DFT results

Compound	Symmetry	Case	Method	Result	expt.
cubic Laves phase LaAl2	-	-	LAK	density of states within about 0.2 eV of the Fermi level 0.567 states/eV per atom	-
L12 CrPt3	-	-	PBEsol	density of states within about 0.2 eV of the Fermi level 1.189 states/eV per atom; spin polarisation near the Fermi level 58.33 %; largest spin moment on one atom 2.639 μB	ordered moment = 2.88 μB (for Cr, polarized neutron diffraction)
LiRhIn2	Fm-3m	-	LDA	density of states within about 0.2 eV of the Fermi level 0.355 states/eV per atom; mean Fermi velocity 9.247 10⁵ m/s	-
L12 ScAl3	-	-3% biaxial strain in the (110) plane	r²SCAN	density of states within about 0.2 eV of the Fermi level 0.295 states/eV per atom; mean Fermi velocity 7.741 10⁵ m/s; Drude plasma energy (mean over directions) 5.990 eV; resistivity times mean free path, ρλ (mean over directions) 12.75 10⁻¹⁶ Ω m²; energy relative to the unstrained cell 22.78 meV/atom; mean in-plane stress, positive in tension -7.570 GPa	-
TiTa2NbN4	I-4m2	on the lattice of TiTa2NbC4	r²SCAN	density of states within about 0.2 eV of the Fermi level 0.473 states/eV per atom	-
Al	Fm-3m	-	SCAN	density of states within about 0.2 eV of the Fermi level 0.370 states/eV per atom; mean Fermi velocity 15.25 10⁵ m/s	-
Ti2AlC MAX phase	-	+2% biaxial strain in the (0001) plane, other dimensions held	PBEsol	density of states within about 0.2 eV of the Fermi level 0.331 states/eV per atom; energy relative to the unstrained cell 12.55 meV/atom; mean in-plane stress, positive in tension 7.077 GPa	-
Si3NbN4	Pm-3m	-	PBE	density of states within about 0.2 eV of the Fermi level 0.439 states/eV per atom	-